First-principles data

crystal  space group  theory  atomic volume [Å3/atom]  observed
Cs2MnS2  Ibam  PBE  33.3  volume = 33.54 Å³/atom (diffraction)